{"compound": "Mg2Au3Sn", "space_group": "P4/mmm", "method": "r²SCAN", "average Mg Bader charge [e]": 1.63, "average Au Bader charge [e]": -1.23, "average Sn Bader charge [e]": 0.43}
{"compound": "Zn4InGaO7", "space_group": "P6_3/mmc", "method": "r²SCAN", "Froehlich coupling parameter of the electron polaron": 1.00, "Eb (electron polaron) [meV]": 64, "electron polaron mass [m0]": 0.26, "hole Fröhlich coupling constant": 3.87, "polaron binding energy Ep (holes) [meV]": 259, "averaged LO-phonon energy ELO [meV]": 63}
{"compound": "body-centered cubic Nb", "system": "dilute solid solution of titanium", "method": "r²SCAN", "remark": "it replaces Nb", "solution enthalpy referenced to the pure solute element [eV]": 0.11, "enthalpy of solution at saturation [eV]": 0.11, "volume change [Å³ per solute atom]": -0.9, "binding energy Eb of the most strongly bound adjacent solute–vacancy pair [eV]": 0.17}
{"compound": "Li2NaInI4", "space_group": "P2/m", "method": "r²SCAN", "lowest zone-center optical phonon frequency (negative if imaginary) [1/cm]": 33.14, "average ε∞": 4.311, "isotropically averaged refractive index n(λ → ∞)": 2.076}
{"compound": "LiScO2", "space_group": "I4_1/amd", "system": "point defect Mg_Li", "method": "r²SCAN with HSE06 band edges", "remark": "further charges may be stable", "PL FWHM (300 K, hole capture, initial charge 0) [eV]": 0.63}
{"compound": "GeSb4Se4", "space_group": "P-3m1", "method": "r²SCAN+rVV10", "quadrupole asymmetry parameter for germanium": 0.00}
{"compound": "RbBaSrO6Br", "space_group": "R3m", "method": "DD-r²SCANH", "calculated Eg [eV]": 4.5}
{"compound": "Pd4S(001) on top of rhombohedral Al2O3(11-23)", "method": "r²SCAN+rVV10 with HSE06 band edges", "remark": "this method failed a lab check: a barrier's change between two metals on one substrate", "Schottky barrier Φn [eV]": 5.04, "Schottky barrier Φp [eV]": 3.16}
{"compound": "Ag2ZnSiO4", "space_group": "I-42m", "method": "SevenNet-0 (machine-learned potential)", "volume [Å³ per atom]": 13, "lab value": "Ag2ZnSiO4 (Pc): volume 12.98 Å³/atom (diffraction)"}
{"compound": "CaCrF5", "space_group": "P2_1/c", "method": "HSE", "calculated Eg [eV]": 4.8}
{"compound": "Sr2MgCu4Ga3", "space_group": "P-4m2", "method": "r²SCAN", "absorption cross section per particle volume (C_abs/V) for a small sphere immersed in water, 400 to 700 nm [μm²/μm³]": 31, "absorption cross section per particle volume (C_abs/V) for a small sphere immersed in water, 700 to 1350 nm [μm²/μm³]": 4.3}
{"compound": "LaZrTa3O11", "space_group": "C2", "method": "r²SCAN", "number of electrons in occupied 5d states per Ta atom": 2.3, "barycentre of the filled part of the Ta 5d band referenced to the valence band edge Ev [eV]": -3.81, "number of electrons in occupied 2p states per O atom": 4.9, "barycentre of the filled part of the O 2p band referenced to the valence band edge Ev [eV]": -2.38}
{"compound": "HfZrBi", "space_group": "I4mm", "method": "r²SCAN", "absorptive part of the interband relative permittivity at 3 eV": 21, "absorptive part of the interband relative permittivity at 5 eV": 12}
{"compound": "Sr2PtGa3", "space_group": "P-6m2", "method": "r²SCAN", "unscreened plasma energy of the conduction electrons [eV]": 4.71, "lowest unscreened intraband plasma energy over electric-field directions [eV]": 2.43, "lowest plasmon energy [eV]": 11.37, "solar energy absorption of an opaque layer [%]": 47, "VLT (10 nm film) [%]": 25, "width of the hyperbolic region [eV]": 0.44}
{"compound": "Y6P2SbAs3", "space_group": "Cm", "method": "r²SCAN", "E_f [eV atom⁻¹]": -1.8}
{"compound": "FePd2Au2", "space_group": "I4/mmm", "method": "r²SCAN", "remark": "metallic, and in good metals electrons carry most of the heat", "ratio of bulk to shear moduli (K/G)": 4.10, "longitudinal sound velocity [km s⁻¹]": 3.94, "speed of sound (transverse waves) [km s⁻¹]": 1.69, "mean sound velocity vm [km s⁻¹]": 1.91, "Debye temperature [K]": 227, "minimum lattice thermal conductivity [W/(m·K)]": 0.65}